DFT results

Formula  Space group  System  Method  Incompressibility [GPa]  measured
GaAlN2  R3m  -  DFT (PBEsol)  195  -
In2AlPSb2  I-4m2  -  DFT (PBEsol)  53  -
GdMg2Pd  Cmcm  -  DFT (PBE)  57  -
SrPd2Si2  I4/mmm  -  DFT (PBEsol)  103  -
Ni5Li4Ga  P4/m  -  PET-OMat-S (machine-learned potential)  86  -
Li2VNbO6  R-3  -  PET-OMAD-S (machine-learned potential)  145  -
LuPdSn  F-43m  -  DFT (r2SCAN)  97  -
Al3BN2P2  P-4m2  +1.6% uniaxial strain along [001]  DFT (PBEsol)  149  -
cristobalite-type BAsO4  I-4  +0.5% biaxial strain in the (001) plane  DFT (PBEsol)  51  BAsO4 (I-4): bulk modulus = 49 GPa (powder, high-pressure X-ray diffraction)
RuIrGeV  P4mm  -  DFT (PBEsol)  260  -
B2 ZrRu  -  -  PET-MAD-S 1.6 (machine-learned potential)  141  -
Cr3Ir4O14  P42/mnm  -  r2SCAN+U  256  -
rock salt NbC  Fm-3m  -  DFT (PBE)  302  bulk modulus = 300 GPa (room-temperature experiment of Brown et al. 1966)
W2Cr2PN3  P3m1  -  PET-OMat-S (machine-learned potential)  237  -
Li2AuGa  F-43m  -  PET-OMAD-S (machine-learned potential)  67  -
Sc2InCl2F5  I4/mmm  -  r2SCAN+rVV10  29  -
NaRhO2  R-3m  -  DFT (PBE)  118  -
HoOsBeB  P2_12_12_1  -  DFT (PBE)  171  -
ZrTaGe2  P4/mmm  -  MACE-MPA-0 (machine-learned potential)  134  -
zinc blende CdS  F-43m  (001) in-plane biaxial strain of -2.4%  DFT (PBEsol)  65  unstrained CdS (hexagonal, P63mc): bulk modulus = 61.4 GPa (single crystal, 293 K, Reuss value from single-crystal elastic constants)
SrZnAl3  I4mm  -  DFT (r2SCAN)  61  -
MgZnO2  P3m1  -  DFT (PBEsol)  132  -
CsCl-type TiRu  -  -  PET-OMAD-S (machine-learned potential)  206  -
Cd2HgSe3  I-4m2  -  DFT (PBEsol)  52  -
TiMnP  P-62m  -  DFT (PBE)  198  -
CrSi2  P6422  -  DFT (PBEsol)  211  bulk modulus = 172 GPa (single crystal)
ZrW3N4  Pm-3m  -  PW91  325  -
galena (PbS)  -  at p = 1 GPa  PET-OMAD-S (machine-learned potential)  56  PbS (galena, Fm-3m) at ambient pressure: bulk modulus = 59.3 GPa
Al2PSb  P-4m2  -1% uniaxial strain along [100]  DFT (PBEsol)  69  -
MgAl2GeO6  R3  -  DFT (r2SCAN)  227  -
orthorhombic perovskite CaCrO3  -  -  DFT (PBE)  181  bulk modulus = 189 GPa (perovskite, 298 K, high-pressure x-ray diffraction)
Cu3Ni  Pm-3m  -  DFT (PBEsol)  184  -